r2SCAN meta-GGA predicts that Pd2Si (space group P-62m) has a bulk modulus of 192 GPa.
r2SCAN meta-GGA gives calcium orthoborate (space group Pnnm, orthorhombic) a bulk modulus of 102 GPa.
r²SCAN+U predicts that stoiberite (Cu5V2O10) has a bulk modulus of 58 GPa.
r2SCAN meta-GGA predicts that Ba3(BO3)As (space group P63/mmc, hexagonal) has a bulk modulus of 49 GPa.
MACE-MPA-0 (machine-learned potential) predicts that HfAuAl (space group P-6m2, hexagonal) has a bulk modulus of 144 GPa.
r2SCAN meta-GGA gives Hf2CuGa3 (space group P3m1, trigonal) a bulk modulus of 132 GPa.
r²SCAN+rVV10 predicts that Tl2SnTe5 (space group I4/mcm, tetragonal) has a bulk modulus of 27 GPa.
HSE06+D3 gives akimotoite (magnesium metasilicate) (space group R-3, rhombohedral) a bulk modulus of 225 GPa. Experimentally, it has a bulk modulus of 212 GPa (ilmenite, Brillouin scattering).
r2SCAN meta-GGA predicts that HoCu2In (space group Fm-3m, cubic) has a bulk modulus of 98 GPa.
r²SCAN+U predicts that Sr2La2TaNbV2O12 (space group Pc) has a bulk modulus of 155 GPa.
r²SCAN+U gives BaMn(PO4)2 (space group C2/m, monoclinic) a bulk modulus of 77 GPa.
r2SCAN meta-GGA predicts that CeSiBO5 (space group P31) has a bulk modulus of 156 GPa.